With DFT (r2SCAN), we obtain for CaLaSi3 in Cmcm a Re εr at 633 nm wavelength of -0.38 and a dielectric loss factor ε″ at 633 nm wavelength of 11.
Calculations on MnGaB in Cmcm with DFT (r2SCAN) yield a ρ_calc of 6.53 g/cc, an E_hull (compound itself excluded from the hull) of 65 meV per atom, a cohesive energy of 4.33 eV/atom and a density of states at the Fermi level of 0.34 per eV per atom.
Calculations on the 3C-SiC(110)–PdCu interface with DFT (r2SCAN) yield an interface energy E_int of 0.93 J/m^2.
With DFT (r2SCAN), we obtain for Y2CoIn8 in P4/mmm a ⟨V_Bader⟩(Y) of 16.9 Å3, a ⟨V_Bader⟩(Co) of 15.8 Å3 and a ⟨V_Bader⟩(In) of 25.3 Å3.
With r2SCAN and r2SCAN+rVV10, we obtain for BaHgS2 in Pmc21 (remark: signs depend on the cell's orientation) a linear EO (Pockels) coefficient r51 of 4.78 pm/V, a linear EO (Pockels) coefficient r13 of 4.30 pm/V, a linear EO (Pockels) coefficient r23 of 0.91 pm/V, a linear EO (Pockels) coefficient r33 of 0.80 pm/V and a linear EO (Pockels) coefficient r42 of 0.24 pm/V.
With DFT (r2SCAN), we obtain for CuFeIO6 in Pc an electron effective mass at 12° from [10−1] of 6.7 m_e, a conduction-band effective mass along b of 15 m_e and an electron effective mass at 31° from [101] of 32 m_e.
Calculations on LuZnSn in P63/mmc with DFT (r2SCAN) yield a shear modulus of 47 GPa and a modulus of elasticity in tension of 116 GPa.
Calculations on alpha-La2W2O9 (at 300 K) with DFT (r2SCAN) yield an upper cut-off frequency enclosing 50% of the integrated spectral thermal conductivity κ(ω) for 100 nm grains of 57 cm⁻¹ and an upper cut-off frequency enclosing 90% of the integrated spectral thermal conductivity κ(ω) for 100 nm grains of 336 cm⁻¹.
As measured, SrGeO3 (Pm-3m) has a bulk modulus of 203 GPa (powder, synchrotron X-ray diffraction at 22-55 GPa). Calculations on SrGeO3 in Pm-3m with SCAN yield a compression modulus of 189 GPa.
With r2SCAN with HSE06 band edges, we obtain for substitutional N on the O site in CaFe2O4-type BaLa2O4 (site 4c at 0.29 0.25 0.82) a (+3/+2) defect level above the top of the valence band of 1.33 eV, a (+3/+2) defect level below the bottom of the conduction band of 3.22 eV, an acceptor ionization energy (0/-1) of 2.16 eV and a (0/-1) defect level below the bottom of the conduction band of 2.38 eV.
With DFT (r2SCAN), we obtain for CeHf3O8 in P-1 a compression modulus of 130 GPa.
Experiment gives BCl3 (hexagonal, P63) a density of 1.8 g/cm³ (calculated from crystal structure). Calculations on boron trichloride (BCl3) in P63/m with rev-vdW-DF2 yield a ρ_calc of 1.92 g/cc and an E_hull (compound itself excluded from the hull) of -385 meV per atom.